Calculations on C$_{6}$H$_{6}$BrCuNO$_{4}$ (space group P2$_{1}$/c) with HSE yield a magnitude of the largest Cu magnetic moment within atomic spheres of 0.74 Bohr magnetons. With HSE, we obtain for Zr$_{3}$(AsO$_{4}$)$_{4}$(O$_{2}$)$_{2}$ (space group P$\bar{1}$) a magnitude of the largest O magnetic moment within atomic spheres of 0.64 Bohr magnetons. Calculations on Na₂CaMnCl₆ (space group R3) with HSE yield a magnitude of the largest Mn magnetic moment within atomic spheres of 4.51 Bohr magnetons. With HSE, we obtain for UGeO$_{4}$ (space group I4$_{1}$/amd) a magnitude of the largest U magnetic moment within atomic spheres of 1.70 Bohr magnetons. With HSE, we obtain for KNa$_{2}$TiCl$_{6}$ (space group P1) a magnitude of the largest Ti magnetic moment within atomic spheres of 0.83 Bohr magnetons. Calculations on Ba$_{4}$Fe$_{3}$O$_{10}$ (space group Cmce) with HSE yield a magnitude of the largest Fe magnetic moment within atomic spheres of 3.36 Bohr magnetons. Calculations on BaMnCl5 (space group Cc) with HSE yield a magnitude of the largest Mn magnetic moment within atomic spheres of 3.70 Bohr magnetons. Calculations on SmCu₂O₄ (space group C2/c) with HSE (remark: 4f moments left out) yield a magnitude of the largest Cu magnetic moment within atomic spheres of 0.70 Bohr magnetons. Calculations on HfTiF$_{6}$ (space group R$\bar{3}$m) with HSE yield a magnitude of the largest Ti magnetic moment within atomic spheres of 1.42 Bohr magnetons. Calculations on cubic quadruple perovskite SrMn$_{7}$O$_{12}$ with HSE yield a magnitude of the largest Mn magnetic moment within atomic spheres of 3.44 Bohr magnetons. With HSE, we obtain for Na$_{3}$Fe$_{5}$O$_{9}$ (space group C2/c) a magnitude of the largest Fe magnetic moment within atomic spheres of 4.03 Bohr magnetons and a magnitude of the largest O magnetic moment within atomic spheres of 0.12 Bohr magnetons. With HSE, we obtain for Li4HfIrO6 (space group C2) a magnitude of the largest Ir magnetic moment within atomic spheres of 0.52 Bohr magnetons. Calculations on Fr$_{2}$LiMoF$_{6}$ (space group Fm$\bar{3}$m) with HSE yield a magnitude of the largest Mo magnetic moment within atomic spheres of 1.78 Bohr magnetons. With HSE, we obtain for Fr2PdF5 (space group P4/mmm) a magnitude of the largest Pd magnetic moment within atomic spheres of 0.57 Bohr magnetons. Calculations on CaMn$_{4}$O$_{8}$ (space group C2/m) with HSE yield a magnitude of the largest Mn magnetic moment within atomic spheres of 3.34 Bohr magnetons. With HSE, we obtain for Rb$_{2}$NaNiBr$_{6}$ (space group R$\bar{3}$m) a magnitude of the largest Ni magnetic moment within atomic spheres of 1.49 Bohr magnetons. Calculations on Cs$_{3}$CoF$_{5}$ (space group I4/mcm) with HSE yield a magnitude of the largest Co magnetic moment within atomic spheres of 2.52 Bohr magnetons. With HSE, we obtain for FrNiBr$_{3}$ (space group P6$_{3}$/mmc) a magnitude of the largest Ni magnetic moment within atomic spheres of 1.65 Bohr magnetons. With HSE, we obtain for NiPdO$_{3}$ (space group R$\bar{3}$) a magnitude of the largest Ni magnetic moment within atomic spheres of 1.68 Bohr magnetons. Calculations on Rb3NaSc2Cl9 (space group P-3m1) with HSE yield a magnitude of the largest Sc magnetic moment within atomic spheres of 0.33 Bohr magnetons. With HSE, we obtain for Cs$_{2}$TaI$_{4}$Br$_{2}$ (space group C2/m) a magnitude of the largest Ta magnetic moment within atomic spheres of 0.59 Bohr magnetons. With HSE, we obtain for Tl3MoBr7 (space group Cm) a magnitude of the largest Mo magnetic moment within atomic spheres of 2.11 Bohr magnetons and a magnitude of the largest Br magnetic moment within atomic spheres of 0.18 Bohr magnetons. With HSE, we obtain for Ce2AlVO6 (space group P21/c) a magnitude of the largest V magnetic moment within atomic spheres of 1.50 Bohr magnetons and a magnitude of the largest Ce magnetic moment within atomic spheres of 0.95 Bohr magnetons. Calculations on NiSO$_{3}$·6H$_{2}$O (space group R3) with HSE yield a magnitude of the largest Ni magnetic moment within atomic spheres of 1.76 Bohr magnetons. With HSE, we obtain for AgMn(PO4)2 (space group P-1) a magnitude of the largest Mn magnetic moment within atomic spheres of 2.59 Bohr magnetons, a magnitude of the largest Ag magnetic moment within atomic spheres of 0.38 Bohr magnetons and a magnitude of the largest O magnetic moment within atomic spheres of 0.12 Bohr magnetons. With HSE, we obtain for Ni$_{3}$S$_{4}$ (space group Fd$\bar{3}$m) a magnitude of the largest Ni magnetic moment within atomic spheres of 1.31 Bohr magnetons and a magnitude of the largest S magnetic moment within atomic spheres of 0.13 Bohr magnetons. Calculations on Ba2NiC2 (space group P-3m1) with HSE yield a magnitude of the largest Ba magnetic moment within atomic spheres of 0.12 Bohr magnetons. Calculations on MnPuCl$_{6}$ (space group C2/m) with HSE yield a magnitude of the largest Mn magnetic moment within atomic spheres of 4.46 Bohr magnetons and a magnitude of the largest Pu magnetic moment within atomic spheres of 3.96 Bohr magnetons. With HSE, we obtain for Rb$_{3}$Mn$_{2}$Br$_{5}$Cl$_{2}$ (space group I4/mmm) a magnitude of the largest Mn magnetic moment within atomic spheres of 4.42 Bohr magnetons. Calculations on Ag(OH)F (space group P2$_{1}$2$_{1}$2$_{1}$) with HSE yield a magnitude of the largest Ag magnetic moment within atomic spheres of 0.52 Bohr magnetons. With HSE, we obtain for alpha-MnSO$_{4}$ a magnitude of the largest Mn magnetic moment within atomic spheres of 4.25 Bohr magnetons. In experiments on it, the ordered moment is 4.8 μB (for Mn, 4.2 K, neutron powder diffraction). Calculations on Rb3AgMn2Cl9 (space group P-3m1) with HSE yield a magnitude of the largest Mn magnetic moment within atomic spheres of 4.29 Bohr magnetons and a magnitude of the largest Ag magnetic moment within atomic spheres of 0.17 Bohr magnetons.